Simulation summary

FeNiAl2 [P4/mmm] was studied in r2SCAN, where its bulk modulus equals 133 GPa.
SnGeSi₄O₁₂ [C2] was studied in MACE-MPA-0 (machine-learned potential), where its bulk modulus equals 36 GPa.
TaIrRh2 [P4/mmm] was studied in PET-OMAD-S (machine-learned potential), where its bulk modulus equals 281 GPa.
Cs2AgCuF8 [Immm] was studied in r2SCAN+rVV10, where its bulk modulus equals 28 GPa.
Within r2SCAN, HfN [P6₃/mmc] is found to have a bulk modulus of 273 GPa. In experiments on HfN (Fm-3m), the bulk modulus is 260 GPa.
PdF₄ [R3] was studied in r2SCAN, where its bulk modulus equals 27 GPa.
Cs2UO4 [I4/mmm] was studied in r2SCAN+rVV10, where its bulk modulus equals 56 GPa.
V2AlB6 [R-3m] (no spin) was studied in r2SCAN, where its bulk modulus equals 259 GPa.
Ca₃Rh₈B₆ [Fmmm] was studied in PBE, where its bulk modulus equals 169 GPa.
NaCl-type YAs was studied in LDA, where its bulk modulus equals 90 GPa.
antiperovskite La₃AlN [Pm3̄m] was studied in PBEsol, where its bulk modulus equals 72 GPa.
BaMgGe [P4/nmm] was studied in r2SCAN, where its bulk modulus equals 35 GPa.
HgTe [F4̄3m] (external pressure of 2 GPa) was studied in PBEsol, where its bulk modulus equals 52 GPa. In the lab, HgTe (zincblende, F-43m) at ambient pressure shows a bulk modulus of 42.3 GPa.
CuAl3 [Pm-3m] was studied in PBEsol, where its bulk modulus equals 101 GPa.
Within PET-OMat-S (machine-learned potential), TaNb₂C₃ [P3̄m1] is found to have a bulk modulus of 294 GPa.
Within r2SCAN, EuTaWB₆ [Imm2] is found to have a bulk modulus of 228 GPa.
Within r2SCAN, VMo₂C₂ [Cmc2₁] is found to have a bulk modulus of 284 GPa.
SrAlSiH [P3m1] was studied in PET-OMAD-S (machine-learned potential), where its bulk modulus equals 52 GPa.
Within PBEsol, Heusler HfAu₂In is found to have a bulk modulus of 149 GPa.
Within PBEsol, Sn2GeSi [P-4m2] (+2% uniaxial strain along [001]) is found to have a bulk modulus of 54 GPa.
BaTiF₆ [R3̄m] was studied in PBEsol, where its bulk modulus equals 58 GPa.
Cr₂BeB₆ [P6/mmm] was studied in r2SCAN, where its bulk modulus equals 217 GPa.
Within PET-MAD-S 1.6 (machine-learned potential), Ta2GeSi3 [P4mm] is found to have a bulk modulus of 153 GPa.
Within r2SCAN, La₂NiGa₁₀ [I4/mmm] is found to have a bulk modulus of 81 GPa.